hexagonal BaTe (space group P6₃/mmc); DFT-PBE; magnetization M: 0.0 μB/atom
CsNaPdAs2 (space group Cmcm); HSEsol; magnetization M: 0.0 μB/atom
Bi2TaO4F3 (space group Cm); r²SCAN+D4; magnetization M: 0.0 μB/atom
trigonal Na₂SnCl₆ (space group P-31m); r²SCAN+rVV10; magnetization M: 0.0 μB/atom
KMnSbO4 (space group P4/nmm); r²SCAN+U; magnetization M: 0.0 μB/atom
PdPo (space group P63/mmc); DFT-r2SCAN; magnetization M: 0.0 μB/atom
FeTaO4 (space group P2/c); r²SCAN+U; magnetization M: 0.0 μB/atom
trigonal InTe (space group P-3m1); r²SCAN+rVV10; magnetization M: 0.0 μB/atom
perovskite YTiO₃; r²SCAN+U; magnetization M: 0.2 μB/atom; vs expt.: net moment 0.168 μB/atom (in a field of 7 T along the easy axis, at 5 K, by SQUID magnetometry, on a single crystal)
LaBi (space group Pm-3m); DFT-PBE; magnetization M: 0.0 μB/atom
cubic AuPb₂ (space group Pa-3); DFT-r2SCAN; magnetization M: 0.0 μB/atom
tetragonal RaZnSbP (space group P4/nmm); r²SCAN+rVV10; magnetization M: 0.0 μB/atom
orthorhombic MoTcS₂Br₂ (space group Imm2); DFT-r2SCAN; magnetization M: 0.0 μB/atom
tetragonal Ba₂CdSi₂O₇ (space group P-42₁m); DFT-r2SCAN; magnetization M: 0.0 μB/atom
monoclinic CsAu₃O₄ (space group C2/m); DFT-r2SCAN; magnetization M: 0.0 μB/atom
rhombohedral Co₂TiSnO₆ (space group R3); r²SCAN+rVV10; magnetization M: 0.6 μB/atom
rhombohedral Rb₃Sb₇ (space group R3c); r²SCAN+rVV10; magnetization M: 0.0 μB/atom
orthorhombic LaInSiS₄ (space group Pna2₁); DFT-r2SCAN; magnetization M: 0.0 μB/atom
tetragonal AuVO₄ (space group P4₂/m); DFT-PBE; magnetization M: 0.0 μB/atom
orthorhombic MnFeCoSi₆ (space group Pmm2); DFT-r2SCAN; magnetization M: 0.0 μB/atom
cubic NaBaSi₂O₆ (space group Fm-3m); DFT-r2SCAN; magnetization M: 0.1 μB/atom
NaTlO2 (space group R-3m); DFT-PBE; magnetization M: 0.0 μB/atom
kesterite Cu₂ZnGeTe₄; r²SCAN+rVV10; magnetization M: 0.0 μB/atom
cubic Lu₄C₃ (space group Pm-3m); DFT-r2SCAN; magnetization M: 0.0 μB/atom